Simulation summary

[r2SCAN] Ti₄Rh₄AsP₃ (P4̄3m, no. 215): ΔE_f = -1.1 eV atom⁻¹
[r²SCAN+rVV10] americium(II) iodide (P2₁/c, no. 14): absolute difference between majority- and minority-spin VBM energies = 2.36 eV, energy of the other spin channel's band edge above the conduction band minimum = 0.85 eV
[HSE06] Nb-W compound Nb₄W₅ (I4/mmm, no. 139), +3.6% uniaxial strain along [110], other dimensions held: calculated band-gap energy = 0.0 eV
[PBEsol] TiInF6 (R-3): calculated band-gap energy = 0.0 eV
[r2SCAN] Co-Pt compound Co₅Pt (Cmmm, no. 65): maximum local moment m_max = 2.07 Bohr magnetons, spontaneous magnetization = 1.64 T, absolute spin polarisation at the Fermi level = 63 %, energy gain of the FM state over the most stable alternative spin configuration = 168 meV per magnetic atom
[GW (G₀W₀@r²SCAN)] In₃AlSbAs₃ (Pmm2, no. 25), on the lattice of In3AlSbP3: calculated band-gap energy = 1.2 eV
[r2SCAN] Ca5Ag4Al (P4/mmm): bulk modulus K = 40 GPa
[HSE06] sodium vanadium oxide NaV₃O₇ (C2, no. 5): calculated band-gap energy = 2.2 eV
[r2SCAN] magnesium aluminum oxide Mg₇Al₂₂O₄₀ (Cm, no. 8): ΔE_f = -3.2 eV atom⁻¹
[r²SCAN+U] cadmium nickel fluoride CdNi₂F₆ (P3̄1m, no. 162): ΔE_f = -2.4 eV atom⁻¹
[r²SCAN with HSE06 band edges] magnesium mercury sulfide Mg₂HgS₃ (Fdd2, no. 43), promethium replacing mercury (PmHg), in the growth that favours it most (remark: further charges may be stable): formation energy E_f of the defect with charge +1 for a Fermi level at the top of the valence band = -0.48 eV, formation energy E_f of the defect with charge -1 for a Fermi level at the top of the valence band = 4.78 eV
[HSE06] HfS₂.₆₆₇Se₀.₃₃₃ (P2₁/m, no. 11), disordered solid solution: calculated band-gap energy = 1.9 eV
[r2SCAN] Y-Mg-Ag compound YMg₅Ag₂ (Immm, no. 71): interband part of Im ε(ω) at a photon energy of 3 eV = 8.1, interband part of Im ε(ω) at a photon energy of 5 eV = 1.9
[PBEsol] rhombohedral aluminum carbide (R3̄m, no. 166), rhenium replacing aluminum (ReAl) (4-fold site), 1 in 28: substitution energy E_sub = 3.8 eV
[r²SCAN+D3(BJ)] TaS3 (Cmcm): atomic volume = 18 Å^3/atom [measured: TaS3 (P21/m): volume 18.55 Å³/atom (293 K, diffraction)]
[r2SCAN] Hf5Cd4Al (P4/mmm), +1% biaxial strain in the (001) plane (remark: doubtful): strain energy per atom = 1.193 meV per atom
[r2SCAN] Ru on GaSb(110): interfacial energy per unit area (γ_int) = 1.01 J m-2
[r2SCAN] Gd2YNi3Al3 (Amm2), 155Gd Mössbauer spectrum: Gd IS (vs. SmPd₃ source) = 0.20 mm/s, nuclear quadrupole coupling constant of gadolinium = 4.40 mm/s, V_zz(Gd) = 10.0 ×10²¹ V/m², EFG asymmetry parameter η at the Gd site = 0.62
[r2SCAN] ZrWSi (Pnma): V_zz(Zr) = 2.92 ×10²¹ V/m², EFG asymmetry parameter η at the Zr site = 0.23, modulus of the zirconium nuclear quadrupole coupling e²Qq/h = 12.4 MHz, highest NQR transition frequency for Zr = 3.69 MHz, V_zz(W) = -18.6 ×10²¹ V/m², EFG asymmetry parameter η at the W site = 0.77
[MACE-MPA-0 (machine-learned potential)] LiIn3Mn4Sn4 (I4mm): bulk modulus K = 43 GPa
[r2SCAN] Ba4In6O13 (Iba2), (100) surface, ending in half a plane of O over O, from the bulk band edges: surface ionisation energy = 5.4 eV
[HSE06+SOC] Ge₀.₁₅₆₂₅Si₀.₈₄₃₇₅/Ge (substrate: Ge(110)): electron barrier from Ge0.15625Si0.84375 into Ge = 0.363 eV, hole barrier from Ge0.15625Si0.84375 into Ge = -0.476 eV, calculated energy gap of Ge0.15625Si0.84375 = 0.830 eV, calculated energy gap of Ge = 0.716 eV
[r2SCAN] Zr0.75Hf0.25VSi (P4/nmm), random alloy: mixing energy = 0.8 meV per atom, solid-solution interaction parameter W = 0.012 eV per shared site, net magnetic spin moment μ_spin = 0.00 μB per atom, mass per unit volume = 6.56 g cm⁻³, deviation from Vegard's law, (V − V_Vegard)/V_Vegard = 0.0 %
[r2SCAN] La2CuGe3 (Fmmm): atomic volume = 23 Å^3/atom
[HSE06+D3] strontium tetraborate (Pmn2₁, no. 31): calculated band-gap energy = 9.3 eV [measured: optical gap 10.33 eV (orthorhombic Pmn21, optical absorption edge)]
[r²SCAN+rVV10] a-(SiO₂)₀.₅₅(GeO₂)₀.₃₄(CaO)₀.₁₁ (remark: a learned potential made the glass): electronic dielectric constant ε_el = 2.45, static dielectric constant (electronic + ionic) = 5.52
[r2SCAN] PtCu2Zn (I-4m2) (remark: metallic, and in good metals electrons carry most of the heat): Pugh ratio (K/G) = 3.12, longitudinal speed of sound = 4.52 km s⁻¹, shear sound velocity = 2.14 km s⁻¹, mean acoustic wave velocity = 2.41 km s⁻¹, Debye temperature (Θ_D) = 305 K, minimum phonon thermal conductivity = 0.89 W/m·K
[r2SCAN] ytterbium palladium hydride YbPdH₃ (Pm3̄m, no. 221): ΔE_f = -0.6 eV atom⁻¹
[r2SCAN] strontium manganese rhodium germanide Sr₂MnRh₄Ge₃ (P4̄m2, no. 115): C11 = 174 GPa, C12 = 79.1 GPa, C13 = 92.1 GPa, C33 = 156 GPa, C44 = 51.6 GPa, C66 = 55.8 GPa
[r²SCAN+rVV10] NbSbSe₄ (P3, no. 143): atomic volume = 25 Å^3/atom
[r2SCAN] Ti-Nb-Pd-Zn compound TiNbPdZn (P4mm, no. 99): modulus of the niobium nuclear quadrupole coupling e²Qq/h = 4.86 MHz, highest NQR transition frequency for Nb = 0.809 MHz, V_zz(Pd) = 2.78 ×10²¹ V/m², EFG asymmetry parameter η at the Pd site = 0.00, modulus of the palladium nuclear quadrupole coupling e²Qq/h = 44.4 MHz, highest NQR transition frequency for Pd = 13.3 MHz
[r2SCAN] YFe4Al8 (I4/mmm), (211) surface: specific surface energy = 1.9 J m-2